Simulation summary

DFT (r2SCAN) predicts that Sr2PrSbO6 (Fm-3m) has a volumetric mass density of 5.71 g/cm3 and an energy relative to competing phases of 97 meV atom⁻¹. In the lab, Sr2PrSbO6 (tetragonal) shows a density of 6.02 g/cm³.
DFT (r2SCAN) gives A15 V3Sn (Pm-3n) a volumetric mass density of 7.482 g/cm3, an average distance from each atom to its closest neighbor of 2.543 angstrom, an a of 4.940 angstrom and a mean distance d_avg of the 14 nearest atoms from the V site of 2.870 angstrom. Experiment gives V3Sn (Pm-3n) a = 4.96 Å (X-ray diffraction).
DFT (r2SCAN) gives CrAgGe₂ (P4/mmm) a volumetric mass density of 7.75 g/cm3, an energy relative to competing phases of 102 meV atom⁻¹, an E_coh of 3.43 eV/atom and a total DOS at the Fermi energy of 0.26 per eV per atom.
DFT (r2SCAN) gives Ba₃Ag₂O₅ (Cmcm) a volumetric mass density of 6.62 g/cm3, an energy relative to competing phases of 14 meV atom⁻¹ and an E_coh of 4.47 eV/atom.
DFT (r2SCAN) gives CsCa₃O (P4mm) a volumetric mass density of 2.01 g/cm3, an energy relative to competing phases of 89 meV atom⁻¹, an E_coh of 3.15 eV/atom and a total DOS at the Fermi energy of 0.68 per eV per atom.
r2SCAN+rVV10 predicts that EuZnIn₁₂Se₇S₇ (P3) has a volumetric mass density of 4.55 g/cm3, an energy relative to competing phases of 193 meV atom⁻¹ and an E_coh of 3.36 eV/atom.
DFT-PBEsol gives BaAg₂TiTeS₂Se (P1) a volumetric mass density of 5.377 g/cm3, an average distance from each atom to its closest neighbor of 2.521 angstrom, an a of 6.341 angstrom, a unit cell dimension b of 6.402 angstrom, a cell parameter along the c axis of 6.568 angstrom and a mean distance d_avg of the 4 nearest atoms from the Ti site of 2.396 angstrom.
DFT (r2SCAN) predicts that ZnAl₂B₂ON₄ (C2/m) has a volumetric mass density of 4.00 g/cm3, an energy relative to competing phases of 278 meV atom⁻¹ and an E_coh of 5.58 eV/atom.
r2SCAN+rVV10 predicts that BaAgTe₂S₄ (I4̄2m) has a volumetric mass density of 5.22 g/cm3.
DFT (r2SCAN) predicts that Mo₂O₅ (molybdenum pentoxide) (I4₁/amd) has a volumetric mass density of 5.02 g/cm3, an E_coh of 5.68 eV/atom and a total DOS at the Fermi energy of 0.285 per eV per atom.
r2SCAN+U predicts that CaLaCoNbO₆ (Pc) has a volumetric mass density of 5.71 g/cm3 and an energy relative to competing phases of -6 meV atom⁻¹.
DFT (r2SCAN) gives CaCuGe₂ (Cmcm) a volumetric mass density of 5.42 g/cm3.